First-principles data

r²SCAN gives Cs2Ir3NpO12 in #166 a cell volume per atom of 15.4 Å3/atom.
r2SCAN+U predicts that O3VYb in #2 has a cell volume per atom of 10.9 Å3/atom. In experiments on O3VYb (Pnma), the volume is 10.99 Å³/atom (diffraction).
PET-MAD-S 1.6 (machine-learned potential) gives BaSe2Mo2O11 in Cmc21 a cell volume per atom of 15.4 Å3/atom.
r2SCAN+rVV10 predicts that I2La2Te in #166 has a cell volume per atom of 38.6 Å3/atom.
r2SCAN+rVV10 predicts that Al6Ga2Li2Na2Ru7 in #129 (spin polarization neglected) has a cell volume per atom of 16.7 Å3/atom.
vdW-DF3-opt2 gives Nb2Se5 in #12 a cell volume per atom of 33.3 Å3/atom.
r²SCAN gives C2NY6 in #12 a cell volume per atom of 22.3 Å3/atom.
r2SCAN+U predicts that Fe4MoO15Sr5 in #12 has a cell volume per atom of 11.9 Å3/atom.
PBEsol gives Li4S4Zr in #121 a cell volume per atom of 21.5 Å3/atom.
LDA predicts that AgCa2Cd in #225 has a cell volume per atom of 23.8 Å3/atom.
r²SCAN gives monoclinic copper(II) fluoride a cell volume per atom of 11.5 Å3/atom. Experiment gives it a volume of 11.57 Å³/atom (diffraction).
PBEsol predicts that CrFe3Li4O8 in #10 (biaxially strained by -0.8% in the (001) plane) (remark: doubtful) has a cell volume per atom of 8.0 Å3/atom.
r²SCAN predicts that Ge6La2Mg in #12 has a cell volume per atom of 22.7 Å3/atom.
r²SCAN gives InGaS2 in I4/mcm a cell volume per atom of 23.5 Å3/atom.
r²SCAN predicts that Hf2OSn in #43 (P = 2 GPa) has a cell volume per atom of 17.9 Å3/atom.
EAM (force field) predicts that CoCu6Al in R-3m has a cell volume per atom of 12.7 Å3/atom.